{"compound": "Ca3 Ga1 In2 Mg3", "space_group": "P-62m", "system": "(0001) surface, Ca3Ga termination above Mg3In2", "method": "r²SCAN", "vacuum work function [eV]": 2.9}
{"compound": "Se5 Tl2 U2", "space_group": "Cmce", "method": "r²SCAN+rVV10", "V_zz at the Tl nucleus [×10²¹ V/m²]": -8.26, "asymmetry parameter of the electric field gradient at Tl": 0.66}
{"compound": "amorphous La0.9Si0.1O1.55 on GaN", "method": "r²SCAN with hybrid band edges", "remark": "a learned potential made the glass", "valence-band offset ΔE_v (barrier for holes) [eV]": 0.214}
{"compound": "Nb1 S2", "space_group": "R-3m", "method": "r²SCAN+rVV10", "bare plasma frequency ω_pl [eV]": 4.42, "v_F,rms [×10⁵ m/s]": 4.91, "electrical resistivity times electron MFP [×10⁻¹⁶ Ω m²]": 13.1, "min. plasma freq. [eV]": 1.36, "maximum plasma frequency [eV]": 5.33, "ρ × λ (best axis) [×10⁻¹⁶ Ω m²]": 9.09}
{"compound": "O12 P3 V1 Zr1", "space_group": "R3c", "method": "r²SCAN", "basal-plane hole effective mass [mₑ]": 6.3, "hole effective mass along the c axis [mₑ]": 4.9}
{"compound": "Ag2 Pd2 Sr7", "space_group": "Imm2", "method": "r²SCAN", "elastic constant C11 [GPa]": 41.8, "elastic constant C12 [GPa]": 22.4, "elastic constant C13 [GPa]": 21.3, "elastic constant C22 [GPa]": 33.7, "elastic constant C23 [GPa]": 16.9, "elastic constant C33 [GPa]": 36.8}
{"compound": "Al3 Fe3 Pt1 Ru2 Ti3", "space_group": "Imm2", "method": "r²SCAN", "E_f [eV/atom]": -0.6}
{"compound": "Ba3In2O6", "space_group": "I4/mmm", "method": "r²SCAN", "average atomic volume at 300 K [A^3/atom]": 17.64, "ρ(300 K) [g/cc]": 6.31, "static bulk modulus [GPa]": 100, "experiment": "volume = 17.33 Å³/atom (diffraction)"}
{"compound": "Hf3 Rh2 Ru1", "space_group": "P4/mmm", "method": "MACE-MPA-0 (machine-learned potential)", "incompressibility [GPa]": 169}
{"compound": "MnGa2TeS3", "space_group": "P1", "method": "r²SCAN", "Néel point [K]": 21, "mean-field estimate of the ordering temperature [K]": 28, "Curie–Weiss θ [K]": -42, "magnon band width [meV]": 3.6, "spin-wave velocity v_sw (maximum) [km/s]": 2.8, "slowest spin-wave velocity v_sw [km/s]": 1.0}
{"compound": "Cu3 Fe4 O24 P6", "space_group": "P-1", "method": "r²SCAN+U", "n(O 2p) per atom summed over filled states": 5.1, "barycentre of the filled part of the O 2p band referenced to the valence band edge E_v [eV]": -3.20}
{"compound": "Al1 In2 N3", "space_group": "Cmc2_1", "method": "HSE06 with spin-orbit coupling where it matters, over all directions", "average electron effective mass [mₑ]": 0.18}